Cs3 Mo1 O8 Re1 in R3m by HSE → calculated smallest direct band-gap energy Eg,dir 4.66 eV, calculated fundamental gap including spin–orbit effects 4.62 eV, calculated min. direct gap (incl. SOC) 4.64 eV
B1 F10 P1 Sr1 in P-62m by HSE → calculated smallest direct band-gap energy Eg,dir 10.11 eV, calculated fundamental gap including spin–orbit effects 10.10 eV
NpNBr in R-3m by HSE → calculated smallest direct band-gap energy Eg,dir 1.80 eV
O32 Sb7 V9 in P-1 by HSE → calculated smallest direct band-gap energy Eg,dir 1.53 eV
β-CdP2 in P43212 by HSE → calculated smallest direct band-gap energy Eg,dir 2.30 eV, calculated fundamental gap including spin–orbit effects 2.12 eV; vs measured: band gap = 2.02 eV (single crystal, 293 K), band gap = 2.06 eV (single crystal, 300 K)
graţianite (Bi2MnS4) by HSE → calculated smallest direct band-gap energy Eg,dir 2.16 eV, calculated fundamental gap including spin–orbit effects 1.39 eV
C14H8N2S2 in P21/c by HSE → calculated smallest direct band-gap energy Eg,dir 2.87 eV, calculated fundamental gap including spin–orbit effects 2.87 eV
Al1 Br1 Te1 in C2/m by HSE → calculated smallest direct band-gap energy Eg,dir 3.06 eV, calculated fundamental gap including spin–orbit effects 2.67 eV, calculated min. direct gap (incl. SOC) 2.93 eV
Ba4 N4 Ti1 in P-1 by HSE → calculated smallest direct band-gap energy Eg,dir 1.76 eV
Ac1 Ba1 O6 Pu1 in P-31c by HSE → calculated smallest direct band-gap energy Eg,dir 3.18 eV
Ag2CrO4 in Pnma, on the r2SCAN structure by evGW0 → calculated smallest direct band-gap energy Eg,dir 2.75 eV
Ca1 Cl6 In1 Rb1 in P-31c by HSE → calculated smallest direct band-gap energy Eg,dir 5.40 eV, calculated fundamental gap including spin–orbit effects 5.39 eV